Calculated properties

* zinc-blende ZnS, uniaxial strain ∥ [111]: -2.4%: PBEsol (remark: without LO-TO splitting) highest optical phonon frequency at Γ 290 cm⁻¹ [expt.: unstrained ZnS (F-43m): highest zone-centre phonon = 277 cm⁻¹ (Raman scattering at room temperature)]
* Zr$_5$Ti$_9$S$_{28}$ (P2/m): r2SCAN+rVV10 (remark: without LO-TO splitting) highest optical phonon frequency at Γ 371 cm⁻¹
* hexagonal-diamond Ge, lonsdaleite-type starting structure: PET-OMAD-S (machine-learned potential) (remark: without LO-TO splitting) highest optical phonon frequency at Γ 285 cm⁻¹ [expt.: highest zone-centre phonon = 299 cm⁻¹ (4-layer polytype, powder, Raman)]
* Li3IBr2 (Cmc21): r²SCAN (remark: without LO-TO splitting) highest optical phonon frequency at Γ 339 cm⁻¹